In the lab, Al2S3 (P61) shows a heat capacity of 105.06 J/(mol K) (298 K) and a standard entropy of 116.9 J/(mol K) (single crystal, 298 K). Within PBEsol, Al$_{2}$S$_{3}$ (Cc, monoclinic) is found to have a lowest optical phonon frequency at Γ (imaginary shown as negative) of 72.10 cm-1, a mean linear expansion coefficient α at 300 K of 8.253 10⁻⁶/K, a thermodynamic Grüneisen parameter γ$_{th}$ at 300 K of 0.488, a heat capacity C$_{p}$ at 300 K of 105.45 J/(mol K) and a 298.15 K entropy of 120.80 J/(mol K).
Experiment gives La2O2S (P-3m1) a linear thermal expansion coefficient of 3 10⁻⁶/K (hexagonal, single crystal, in the basal plane) and a linear thermal expansion coefficient of 6 10⁻⁶/K (hexagonal, single crystal, along c). hexagonal La$_{2}$O$_{2}$S was studied in PBEsol, where its lowest optical phonon frequency at Γ (imaginary shown as negative) equals 105.8 cm-1, its mean linear expansion coefficient α at 300 K equals 9.005 10⁻⁶/K, its linear thermal expansion coefficient perpendicular to the c axis at 300 K equals 8.495 10⁻⁶/K, its α$_{c}$ at 300 K equals 10.03 10⁻⁶/K, its thermodynamic Grüneisen parameter γ$_{th}$ at 300 K equals 1.528 and its heat capacity C$_{p}$ at 300 K equals 111.50 J/(mol K).
AlIr$_{2}$Nb (P4/mmm, tetragonal) was studied in PBEsol, where its lowest optical phonon frequency at Γ (imaginary shown as negative) equals 106.3 cm-1, its mean linear expansion coefficient α at 300 K equals 7.004 10⁻⁶/K, its thermodynamic Grüneisen parameter γ$_{th}$ at 300 K equals 2.115, its heat capacity C$_{p}$ at 300 K equals 94.36 J/(mol K) and its 298.15 K entropy equals 123.64 J/(mol K).
When Cu0.5Ni0.5 (alloy, Fm-3m) is measured, the heat capacity is 24 J/(mol K) (nominal 50/50 alloy). L10 CuNi was studied in PET-OMAD-S (machine-learned potential), where its lowest optical phonon frequency at Γ (imaginary shown as negative) equals 193.3 cm-1, its mean linear expansion coefficient α at 300 K equals 14.10 10⁻⁶/K, its thermodynamic Grüneisen parameter γ$_{th}$ at 300 K equals 2.253, its heat capacity C$_{p}$ at 300 K equals 47.50 J/(mol K) and its 298.15 K entropy equals 57.60 J/(mol K).
Measurements on Sc (P63/mmc) find a linear thermal expansion coefficient of 10 10⁻⁶/K, a Grüneisen parameter of 1.16 (hcp (α), 298 K), a heat capacity of 25.52 J/(mol K) (α, 298 K) and a standard entropy of 8.2 cal/(mol K) (hcp, 298.15 K). Within PET-OMAD-S (machine-learned potential), alpha-Sc is found to have a lowest optical phonon frequency at Γ (imaginary shown as negative) of 135.3 cm-1, a mean linear expansion coefficient α at 300 K of 8.463 10⁻⁶/K, a thermodynamic Grüneisen parameter γ$_{th}$ at 300 K of 0.733, a heat capacity C$_{p}$ at 300 K of 23.98 J/(mol K) and a 298.15 K entropy of 34.72 J/(mol K).
Measurements on MgO (Fm-3m) find a Grüneisen parameter of 1.52 (thermodynamic properties analysis), a heat capacity of 37.2 J/(mol K) (298 K, microcrystal) and a standard entropy of 26.94 J/(mol K) (298.15 K). Within PBEsol, wurtzite MgO (P63mc) is found to have a lowest optical phonon frequency at Γ (imaginary shown as negative) of 192.1 cm-1, a thermodynamic Grüneisen parameter γ$_{th}$ at 300 K of 0.500, a heat capacity C$_{p}$ at 300 K of 36.56 J/(mol K) and a 298.15 K entropy of 30.24 J/(mol K).
Within PET-OMAD-S (machine-learned potential), Heusler InAg$_{2}$Y is found to have a lowest optical phonon frequency at Γ (imaginary shown as negative) of 90.70 cm-1, a mean linear expansion coefficient α at 300 K of 18.14 10⁻⁶/K, a thermodynamic Grüneisen parameter γ$_{th}$ at 300 K of 2.248, a heat capacity C$_{p}$ at 300 K of 101.00 J/(mol K) and a 298.15 K entropy of 180.48 J/(mol K).
Within PET-OMAD-S (machine-learned potential), Rh$_{2}$Y (Fd$\bar{3}$m, cubic) is found to have a lowest optical phonon frequency at Γ (imaginary shown as negative) of 63.08 cm-1, a mean linear expansion coefficient α at 300 K of 9.284 10⁻⁶/K, a thermodynamic Grüneisen parameter γ$_{th}$ at 300 K of 1.956, a heat capacity C$_{p}$ at 300 K of 72.75 J/(mol K) and a 298.15 K entropy of 109.38 J/(mol K).
Within PBEsol, TiW$_{2}$Ta (Pmmm, orthorhombic) is found to have a lowest optical phonon frequency at Γ (imaginary shown as negative) of 126.9 cm-1, a mean linear expansion coefficient α at 300 K of 5.993 10⁻⁶/K, a thermodynamic Grüneisen parameter γ$_{th}$ at 300 K of 1.680, a heat capacity C$_{p}$ at 300 K of 98.52 J/(mol K) and a 298.15 K entropy of 137.64 J/(mol K).
Experimentally, RuSe2 (Pa-3) at ambient pressure has a linear thermal expansion coefficient of 8.87 10⁻⁶/K (powder, 298 K, X-ray diffraction), a heat capacity of 69.96 J/(mol K) (powder, 298.15 K, adiabatic calorimetry) and a standard entropy of 80.07 J/(mol K) (298.15 K, adiabatic calorimetry from 5 K). RuSe2 (Pa-3) (at 6 GPa) was studied in PBEsol, where its lowest optical phonon frequency at Γ (imaginary shown as negative) equals 138.8 cm-1, its mean linear expansion coefficient α at 300 K equals 5.692 10⁻⁶/K, its thermodynamic Grüneisen parameter γ$_{th}$ at 300 K equals 1.448, its heat capacity C$_{p}$ at 300 K equals 68.25 J/(mol K) and its 298.15 K entropy equals 76.89 J/(mol K).
half-Heusler CoTiSb was studied in PBEsol, where its lowest optical phonon frequency at Γ (imaginary shown as negative) equals 238.3 cm-1, its mean linear expansion coefficient α at 300 K equals 7.689 10⁻⁶/K, its thermodynamic Grüneisen parameter γ$_{th}$ at 300 K equals 1.574, its heat capacity C$_{p}$ at 300 K equals 68.97 J/(mol K) and its 298.15 K entropy equals 81.84 J/(mol K).
In the lab, Ti (P63/mmc) shows a linear thermal expansion coefficient of 8.6 10⁻⁶/K (α (hexagonal)), a Grüneisen parameter of 1.2, a heat capacity of 24.9 J/(mol K) (hcp, 293 K) and a standard entropy of 30.63 J/(mol K) (α, 298 K). α-Ti (P63/mmc) was studied in PET-OMAD-S (machine-learned potential), where its lowest optical phonon frequency at Γ (imaginary shown as negative) equals 135.8 cm-1, its mean linear expansion coefficient α at 300 K equals 3.941 10⁻⁶/K, its thermodynamic Grüneisen parameter γ$_{th}$ at 300 K equals 0.555, its heat capacity C$_{p}$ at 300 K equals 23.33 J/(mol K) and its 298.15 K entropy equals 30.18 J/(mol K).
When PtS (P42/mmc) at ambient pressure is measured, the heat capacity is 43.4 J/(mol K) (298.15 K). PtS (P4$_{2}$/mmc, tetragonal) (at 7.5 GPa) was studied in PET-OMAD-S (machine-learned potential), where its lowest optical phonon frequency at Γ (imaginary shown as negative) equals 108.2 cm-1, its mean linear expansion coefficient α at 300 K equals 5.578 10⁻⁶/K, its linear thermal expansion coefficient perpendicular to the c axis at 300 K equals 12.11 10⁻⁶/K, its α$_{c}$ at 300 K equals -7.482 10⁻⁶/K, its thermodynamic Grüneisen parameter γ$_{th}$ at 300 K equals 1.222 and its heat capacity C$_{p}$ at 300 K equals 43.00 J/(mol K).
Measurements on Li2O (Fm-3m) find a linear thermal expansion coefficient of 33.6 10⁻⁶/K (298 to 1273 K), a heat capacity of 54.1 J/(mol K) (298 K) and a standard entropy of 37.6 J/(mol K) (298 K). Within PBEsol, alpha-Li$_{2}$O is found to have a lowest optical phonon frequency at Γ (imaginary shown as negative) of 450.6 cm-1, a mean linear expansion coefficient α at 300 K of 19.27 10⁻⁶/K, a thermodynamic Grüneisen parameter γ$_{th}$ at 300 K of 1.362, a heat capacity C$_{p}$ at 300 K of 53.40 J/(mol K) and a 298.15 K entropy of 36.42 J/(mol K).
Experimentally, Ag3In (alloy, P63/mmc) at ambient pressure has a linear thermal expansion coefficient of 18.63 10⁻⁶/K (343 to 523 K, thermomechanical analysis). α′-Ag3In (Pm-3m) (at 5 GPa) was studied in PBEsol, where its lowest optical phonon frequency at Γ (imaginary shown as negative) equals 109.8 cm-1, its mean linear expansion coefficient α at 300 K equals 15.11 10⁻⁶/K, its thermodynamic Grüneisen parameter γ$_{th}$ at 300 K equals 2.502, its heat capacity C$_{p}$ at 300 K equals 101.28 J/(mol K) and its 298.15 K entropy equals 168.08 J/(mol K).
Measurements on CoLiO2 (R-3m) at ambient pressure find a linear thermal expansion coefficient of 13 10⁻⁶/K (polycrystal, 95% dense, 323 to 673 K, dilatometry), a heat capacity of 71.56 J/(mol K) (298.15 K, adiabatic calorimetry) and a standard entropy of 52.44 J/(mol K) (298.15 K, adiabatic calorimetry). layered CoLiO2 (under 15 GPa) was studied in PBEsol, where its lowest optical phonon frequency at Γ (imaginary shown as negative) equals 331.2 cm-1, its mean linear expansion coefficient α at 300 K equals 7.118 10⁻⁶/K, its thermodynamic Grüneisen parameter γ$_{th}$ at 300 K equals 1.226, its heat capacity C$_{p}$ at 300 K equals 67.60 J/(mol K) and its 298.15 K entropy equals 45.40 J/(mol K).
NbFeAs (F-43m) was studied in PBEsol, where its lowest optical phonon frequency at Γ (imaginary shown as negative) equals 233.9 cm-1, its average high-frequency dielectric constant equals 22.87, its mean linear expansion coefficient α at 300 K equals 6.381 10⁻⁶/K, its thermodynamic Grüneisen parameter γ$_{th}$ at 300 K equals 1.603, its heat capacity C$_{p}$ at 300 K equals 67.86 J/(mol K) and its 298.15 K entropy equals 75.30 J/(mol K).
L12 Al$_{3}$Lu (Pm$\bar{3}$m, cubic) was studied in PET-OMAD-S (machine-learned potential), where its lowest optical phonon frequency at Γ (imaginary shown as negative) equals 152.0 cm-1, its mean linear expansion coefficient α at 300 K equals 25.53 10⁻⁶/K, its thermodynamic Grüneisen parameter γ$_{th}$ at 300 K equals 2.345, its heat capacity C$_{p}$ at 300 K equals 96.96 J/(mol K) and its 298.15 K entropy equals 118.84 J/(mol K).
Within PET-OMAD-S (machine-learned potential), HfPd2In (Fm-3m) is found to have a lowest optical phonon frequency at Γ (imaginary shown as negative) of 91.39 cm-1, a mean linear expansion coefficient α at 300 K of 13.34 10⁻⁶/K, a thermodynamic Grüneisen parameter γ$_{th}$ at 300 K of 2.567, a heat capacity C$_{p}$ at 300 K of 100.28 J/(mol K) and a 298.15 K entropy of 173.84 J/(mol K).
GaAl$_{2}$P$_{2}$As (I$\bar{4}$m2, tetragonal) was studied in PBEsol, where its lowest optical phonon frequency at Γ (imaginary shown as negative) equals 90.94 cm-1, its mean linear expansion coefficient α at 300 K equals 3.880 10⁻⁶/K, its thermodynamic Grüneisen parameter γ$_{th}$ at 300 K equals 0.557, its heat capacity C$_{p}$ at 300 K equals 129.42 J/(mol K) and its 298.15 K entropy equals 150.84 J/(mol K).
In experiments on Li2S (cubic, Fm-3m) at ambient pressure, the standard entropy is 60.7 J/(mol K) (298 K). antifluorite Li$_{2}$S (at 5 GPa) was studied in PBE, where its lowest optical phonon frequency at Γ (imaginary shown as negative) equals 379.5 cm-1, its mean linear expansion coefficient α at 300 K equals 14.95 10⁻⁶/K, its thermodynamic Grüneisen parameter γ$_{th}$ at 300 K equals 1.127, its heat capacity C$_{p}$ at 300 K equals 61.02 J/(mol K) and its 298.15 K entropy equals 53.61 J/(mol K).
Measurements on YB2 (P6/mmm) at ambient pressure find a linear thermal expansion coefficient of 9.4 10⁻⁶/K (in the basal plane, 300 to 900 K) and a linear thermal expansion coefficient of 8.5 10⁻⁶/K (along c, 300 to 900 K). Within PET-OMAD-S (machine-learned potential), AlB2-type YB$_{2}$ (at 8 GPa) is found to have a lowest optical phonon frequency at Γ (imaginary shown as negative) of 359.2 cm-1, a mean linear expansion coefficient α at 300 K of 5.879 10⁻⁶/K, a linear thermal expansion coefficient perpendicular to the c axis at 300 K of 3.992 10⁻⁶/K, an α$_{c}$ at 300 K of 9.654 10⁻⁶/K, a thermodynamic Grüneisen parameter γ$_{th}$ at 300 K of 1.228 and a heat capacity C$_{p}$ at 300 K of 52.65 J/(mol K).
Within PET-OMAD-S (machine-learned potential), BiPtY (F$\bar{4}$3m, cubic) is found to have a lowest optical phonon frequency at Γ (imaginary shown as negative) of 112.6 cm-1, a mean linear expansion coefficient α at 300 K of 11.48 10⁻⁶/K, a thermodynamic Grüneisen parameter γ$_{th}$ at 300 K of 1.944, a heat capacity C$_{p}$ at 300 K of 74.19 J/(mol K) and a 298.15 K entropy of 126.36 J/(mol K).
Within PBEsol, MgZnTe2 (R3m) is found to have a lowest optical phonon frequency at Γ (imaginary shown as negative) of 39.16 cm-1, a mean linear expansion coefficient α at 300 K of 6.557 10⁻⁶/K, a thermodynamic Grüneisen parameter γ$_{th}$ at 300 K of 0.642, a heat capacity C$_{p}$ at 300 K of 95.32 J/(mol K) and a 298.15 K entropy of 159.76 J/(mol K).
Mo$_{2}$Ta (I4/mmm, tetragonal) was studied in PBEsol, where its lowest optical phonon frequency at Γ (imaginary shown as negative) equals 168.3 cm-1, its mean linear expansion coefficient α at 300 K equals 4.845 10⁻⁶/K, its linear thermal expansion coefficient perpendicular to the c axis at 300 K equals 4.770 10⁻⁶/K, its α$_{c}$ at 300 K equals 4.994 10⁻⁶/K, its thermodynamic Grüneisen parameter γ$_{th}$ at 300 K equals 1.550 and its heat capacity C$_{p}$ at 300 K equals 71.10 J/(mol K).
SnSi$_{2}$ (P3m1, trigonal) was studied in PET-OMAD-S (machine-learned potential), where its lowest optical phonon frequency at Γ (imaginary shown as negative) equals 45.13 cm-1, its mean linear expansion coefficient α at 300 K equals 3.168 10⁻⁶/K, its linear thermal expansion coefficient perpendicular to the c axis at 300 K equals 3.422 10⁻⁶/K, its α$_{c}$ at 300 K equals 2.661 10⁻⁶/K, its thermodynamic Grüneisen parameter γ$_{th}$ at 300 K equals 0.416 and its heat capacity C$_{p}$ at 300 K equals 65.55 J/(mol K).
Within PBEsol, CoRuSi$_{2}$ (P4/mmm, tetragonal) is found to have a lowest optical phonon frequency at Γ (imaginary shown as negative) of 133.3 cm-1, a mean linear expansion coefficient α at 300 K of 10.53 10⁻⁶/K, a linear thermal expansion coefficient perpendicular to the c axis at 300 K of 13.94 10⁻⁶/K, an α$_{c}$ at 300 K of 3.725 10⁻⁶/K, a thermodynamic Grüneisen parameter γ$_{th}$ at 300 K of 2.472 and a heat capacity C$_{p}$ at 300 K of 92.04 J/(mol K).
Ni$_{2}$LaP$_{2}$ (I4/mmm, tetragonal) was studied in PBEsol, where its lowest optical phonon frequency at Γ (imaginary shown as negative) equals 97.89 cm-1, its mean linear expansion coefficient α at 300 K equals 13.97 10⁻⁶/K, its thermodynamic Grüneisen parameter γ$_{th}$ at 300 K equals 2.236, its heat capacity C$_{p}$ at 300 K equals 118.75 J/(mol K) and its 298.15 K entropy equals 149.70 J/(mol K).
VTa$_{2}$N$_{3}$ (P$\bar{6}$m2, hexagonal) was studied in PET-OMAD-S (machine-learned potential), where its lowest optical phonon frequency at Γ (imaginary shown as negative) equals 120.6 cm-1, its mean linear expansion coefficient α at 300 K equals 5.572 10⁻⁶/K, its linear thermal expansion coefficient perpendicular to the c axis at 300 K equals 5.324 10⁻⁶/K, its α$_{c}$ at 300 K equals 6.067 10⁻⁶/K, its thermodynamic Grüneisen parameter γ$_{th}$ at 300 K equals 1.695 and its heat capacity C$_{p}$ at 300 K equals 112.14 J/(mol K).
NaTl-type ZnLi (Fd$\bar{3}$m, cubic) was studied in PBEsol, where its lowest optical phonon frequency at Γ (imaginary shown as negative) equals 149.4 cm-1, its mean linear expansion coefficient α at 300 K equals 27.28 10⁻⁶/K, its thermodynamic Grüneisen parameter γ$_{th}$ at 300 K equals 1.481, its heat capacity C$_{p}$ at 300 K equals 46.40 J/(mol K) and its 298.15 K entropy equals 57.90 J/(mol K).
As measured, MgF2 (P42/mnm) has a linear thermal expansion coefficient of 11.1 10⁻⁶/K (polycrystal, 293 K), a linear thermal expansion coefficient of 9.4 10⁻⁶/K (rutile, in the basal plane, 298 K), a linear thermal expansion coefficient of 14 10⁻⁶/K (sellaite, along c, 310 K), a Grüneisen parameter of 1.211 (rutile, 293 K, using Hill average bulk modulus, pulse ultrasonic) and a heat capacity of 61.54 J/(mol K) (sellaite, 298 K). Within PBEsol, sellaite (MgF$_{2}$) is found to have a lowest optical phonon frequency at Γ (imaginary shown as negative) of 84.21 cm-1, a mean linear expansion coefficient α at 300 K of 9.836 10⁻⁶/K, a linear thermal expansion coefficient perpendicular to the c axis at 300 K of 8.084 10⁻⁶/K, an α$_{c}$ at 300 K of 13.34 10⁻⁶/K, a thermodynamic Grüneisen parameter γ$_{th}$ at 300 K of 0.936 and a heat capacity C$_{p}$ at 300 K of 61.56 J/(mol K).
Heusler LiPd2Ge (Fm-3m) was studied in PBEsol, where its lowest optical phonon frequency at Γ (imaginary shown as negative) equals 131.1 cm-1, its mean linear expansion coefficient α at 300 K equals 15.23 10⁻⁶/K, its thermodynamic Grüneisen parameter γ$_{th}$ at 300 K equals 2.282, its heat capacity C$_{p}$ at 300 K equals 94.92 J/(mol K) and its 298.15 K entropy equals 132.76 J/(mol K).